First-principles data

CrB-type nickel monoboride ((100) biaxial strain, ε_∥ = -3.6%, ε_⊥ = 0) was studied in revPBE, where its electronic DOS in a window of about ±0.2 eV centered on the Fermi energy equals 0.266 states/eV per atom and its average Fermi velocity equals 4.617 10⁵ m/s. hcp scandium was studied in WC, where its electronic DOS in a window of about ±0.2 eV centered on the Fermi energy equals 1.915 states/eV per atom and its average Fermi velocity equals 2.478 10⁵ m/s. B2 MgAg in Pm-3m was studied in PBE, where its electronic DOS in a window of about ±0.2 eV centered on the Fermi energy equals 0.288 states/eV per atom, its average Fermi velocity equals 12.63 10⁵ m/s, its intraband plasma frequency ω_p (isotropic average) equals 8.416 eV and its direction-averaged ρλ equals 9.240 10⁻¹⁶ Ω m². Within PBE, Al4 Cu1 Pt1 in I422, no. 97 is found to have an electronic DOS in a window of about ±0.2 eV centered on the Fermi energy of 0.373 states/eV per atom. Within LDA (VWN), Cu1 Ni1 Sn1 in P3m1, no. 156 is found to have an electronic DOS in a window of about ±0.2 eV centered on the Fermi energy of 0.558 states/eV per atom and an average Fermi velocity of 5.746 10⁵ m/s. Within PBEsol, Au1 Lu1 Sn1 in P6_3mc, no. 186 is found to have an electronic DOS in a window of about ±0.2 eV centered on the Fermi energy of 0.143 states/eV per atom, an intraband plasma frequency ω_p (isotropic average) of 2.141 eV, an unscreened plasma energy in the basal plane of 2.431 eV, an intraband plasma frequency ω_p (E ∥ c) of 1.390 eV, a direction-averaged ρλ of 65.15 10⁻¹⁶ Ω m² and a basal-plane ρλ of 52.66 10⁻¹⁶ Ω m². A sheet of germanium diselenide (GeSe2) (2L, θ = 0°, Se aligned over a deeper Se atom) was studied in LDA (VWN)+SOC, where its electronic DOS in a window of about ±0.2 eV centered on the Fermi energy equals 0.293 states/eV per atom. Within PBEsol, MoWN2 in P-6m2 is found to have an electronic DOS in a window of about ±0.2 eV centered on the Fermi energy of 0.515 states/eV per atom and an average Fermi velocity of 6.373 10⁵ m/s. Nb2CAs MAX phase in P6_3/mmc, no. 194 was studied in PBEsol, where its electronic DOS in a window of about ±0.2 eV centered on the Fermi energy equals 0.361 states/eV per atom, its arithmetic mean of the Voigt and Reuss shear moduli equals 132.5 GPa, its E_VRH equals 331.9 GPa, its C11 equals 359.5 GPa, its C12 equals 116.1 GPa and its C13 equals 176.1 GPa. Within optB88-vdW, La2 S6 W1 in R-3, no. 148 (at 1.5 GPa) (remark: doubtful) is found to have an electronic DOS in a window of about ±0.2 eV centered on the Fermi energy of 0.158 states/eV per atom. TaMoN2 in P-6m2 was studied in r2SCAN, where its electronic DOS in a window of about ±0.2 eV centered on the Fermi energy equals 0.458 states/eV per atom, its average Fermi velocity equals 4.680 10⁵ m/s, its intraband plasma frequency ω_p (isotropic average) equals 5.318 eV, its unscreened plasma energy in the basal plane equals 5.223 eV, its intraband plasma frequency ω_p (E ∥ c) equals 5.503 eV and its direction-averaged ρλ equals 8.816 10⁻¹⁶ Ω m². Ba2NbPbO6 in P4/mmm (on the lattice of Sr2NbPbO6) was studied in PBEsol, where its electronic DOS in a window of about ±0.2 eV centered on the Fermi energy equals 0.083 states/eV per atom. Au in Fm-3m (at 1.5 GPa) was studied in PBEsol, where its electronic DOS in a window of about ±0.2 eV centered on the Fermi energy equals 0.282 states/eV per atom, its average Fermi velocity equals 13.43 10⁵ m/s, its arithmetic mean of the Voigt and Reuss shear moduli equals 26.16 GPa, its E_VRH equals 74.96 GPa, its C11 equals 204.3 GPa and its C12 equals 175.7 GPa. Experimentally, Au (Fm-3m) at ambient pressure has a shear modulus of 27 GPa (approximate value) and a Young's modulus of 79 GPa. Experimentally, Au (cubic, Fm-3m) at ambient pressure has a C11 of 191 GPa (298 K). Experimentally, Au (fcc, Fm-3m) at ambient pressure has a C12 of 157 GPa (single crystal, 298 K). Within PBE, Ga1 La1 Ru1 in P4/nmm, no. 129 is found to have an electronic DOS in a window of about ±0.2 eV centered on the Fermi energy of 0.453 states/eV per atom. niccolite (nickel arsenide) was studied in PBEsol, where its electronic DOS in a window of about ±0.2 eV centered on the Fermi energy equals 0.565 states/eV per atom, its average Fermi velocity equals 5.377 10⁵ m/s, its intraband plasma frequency ω_p (isotropic average) equals 6.516 eV, its unscreened plasma energy in the basal plane equals 6.466 eV, its intraband plasma frequency ω_p (E ∥ c) equals 6.617 eV and its direction-averaged ρλ equals 8.124 10⁻¹⁶ Ω m². La1 Zn1 in Pm-3m, no. 221 was studied in PBEsol, where its electronic DOS in a window of about ±0.2 eV centered on the Fermi energy equals 1.000 states/eV per atom, its average Fermi velocity equals 4.421 10⁵ m/s, its arithmetic mean of the Voigt and Reuss shear moduli equals 27.27 GPa, its E_VRH equals 69.89 GPa, its C11 equals 73.98 GPa and its C12 equals 42.97 GPa. N3 V1 W2 in P-6m2, no. 187 was studied in r2SCAN, where its electronic DOS in a window of about ±0.2 eV centered on the Fermi energy equals 0.475 states/eV per atom, its arithmetic mean of the Voigt and Reuss shear moduli equals 216.2 GPa, its E_VRH equals 544.7 GPa, its C11 equals 680.8 GPa, its C12 equals 173.3 GPa and its C13 equals 228.4 GPa. Within RPBE, α-titanium is found to have an electronic DOS in a window of about ±0.2 eV centered on the Fermi energy of 1.115 states/eV per atom, an average Fermi velocity of 2.539 10⁵ m/s, an intraband plasma frequency ω_p (isotropic average) of 3.704 eV, an unscreened plasma energy in the basal plane of 3.664 eV, an intraband plasma frequency ω_p (E ∥ c) of 3.782 eV and a direction-averaged ρλ of 12.10 10⁻¹⁶ Ω m². Experimentally, it has a plasma energy of 2.52 eV (Drude fit by eye to infrared optical constants). C2 Hf1 Ta1 V1 in R3m, no. 160 was studied in PBEsol, where its electronic DOS in a window of about ±0.2 eV centered on the Fermi energy equals 0.395 states/eV per atom, its intraband plasma frequency ω_p (isotropic average) equals 2.639 eV, its unscreened plasma energy in the basal plane equals 2.664 eV, its intraband plasma frequency ω_p (E ∥ c) equals 2.586 eV, its direction-averaged ρλ equals 20.53 10⁻¹⁶ Ω m² and its basal-plane ρλ equals 19.61 10⁻¹⁶ Ω m². Within LDA, anti-CdI2-type dititanium oxide is found to have an electronic DOS in a window of about ±0.2 eV centered on the Fermi energy of 0.363 states/eV per atom and an average Fermi velocity of 3.535 10⁵ m/s. A (0001)-oriented surface of tantalum digermanide (TaGe2) in P6_222, no. 180 (slab thickness = 4.5 Å) was studied in rVV10, where its electronic DOS in a window of about ±0.2 eV centered on the Fermi energy equals 0.652 states/eV per atom. Within r2SCAN, Al2 Rh1 Ru1 in P4/mmm, no. 123 is found to have an electronic DOS in a window of about ±0.2 eV centered on the Fermi energy of 0.336 states/eV per atom and an average Fermi velocity of 6.632 10⁵ m/s. AgCuAl2 in Fm-3m was studied in r2SCAN, where its electronic DOS in a window of about ±0.2 eV centered on the Fermi energy equals 0.354 states/eV per atom and its average Fermi velocity equals 8.653 10⁵ m/s. Within AM05, C1 Nb1 Ti1 in P3m1, no. 156 is found to have an electronic DOS in a window of about ±0.2 eV centered on the Fermi energy of 0.965 states/eV per atom and an average Fermi velocity of 2.641 10⁵ m/s. Mn1 Ru1 V2 in P4/mmm, no. 123 was studied in LDA, where its electronic DOS in a window of about ±0.2 eV centered on the Fermi energy equals 0.815 states/eV per atom and its average Fermi velocity equals 2.990 10⁵ m/s. Within PBEsol, D022 titanium trialuminide in I4/mmm, no. 139 (at 1.5 GPa) is found to have an electronic DOS in a window of about ±0.2 eV centered on the Fermi energy of 0.426 states/eV per atom, an average Fermi velocity of 4.661 10⁵ m/s, an arithmetic mean of the Voigt and Reuss shear moduli of 95.32 GPa, an E_VRH of 225.1 GPa, a C11 of 209.9 GPa and a C12 of 95.74 GPa. In experiments on TiAl3 (tI8, I4/mmm) at ambient pressure, the shear modulus is 93 GPa (polycrystal, average of single-crystal constants). In experiments on TiAl3 (tetragonal, I4/mmm) at ambient pressure, the C11 is 217.7 GPa (single crystal) and the C12 is 57.7 GPa (single crystal). In experiments on TiAl3 (I4/mmm) at ambient pressure, the Young's modulus is 220 GPa (nanoindentation). TiTaC2 in R-3m was studied in WC, where its electronic DOS in a window of about ±0.2 eV centered on the Fermi energy equals 0.295 states/eV per atom and its average Fermi velocity equals 6.793 10⁵ m/s. Within LDA, rock-salt LaTe in Fm-3m is found to have an electronic DOS in a window of about ±0.2 eV centered on the Fermi energy of 0.745 states/eV per atom and an average Fermi velocity of 5.977 10⁵ m/s. CdPt in P-6m2 was studied in PBEsol, where its electronic DOS in a window of about ±0.2 eV centered on the Fermi energy equals 0.546 states/eV per atom, its average Fermi velocity equals 6.791 10⁵ m/s, its arithmetic mean of the Voigt and Reuss shear moduli equals 51.56 GPa, its E_VRH equals 140.2 GPa, its C11 equals 217.8 GPa and its C12 equals 123.9 GPa. Ag2 Cd1 Zr1 in Fm-3m, no. 225 was studied in PBEsol, where its electronic DOS in a window of about ±0.2 eV centered on the Fermi energy equals 0.377 states/eV per atom, its average Fermi velocity equals 5.533 10⁵ m/s, its arithmetic mean of the Voigt and Reuss shear moduli equals 36.79 GPa, its E_VRH equals 100.1 GPa, its C11 equals 135.2 GPa and its C12 equals 111.5 GPa. Within PBEsol, Ag1 Al3 Pt1 Rh1 in P4mm, no. 99 is found to have an electronic DOS in a window of about ±0.2 eV centered on the Fermi energy of 0.357 states/eV per atom, an intraband plasma frequency ω_p (isotropic average) of 5.271 eV, an unscreened plasma energy in the basal plane of 5.786 eV, an intraband plasma frequency ω_p (E ∥ c) of 4.047 eV, a direction-averaged ρλ of 12.59 10⁻¹⁶ Ω m² and a basal-plane ρλ of 10.33 10⁻¹⁶ Ω m². α-hafnium was studied in LDA, where its electronic DOS in a window of about ±0.2 eV centered on the Fermi energy equals 0.808 states/eV per atom and its average Fermi velocity equals 3.413 10⁵ m/s.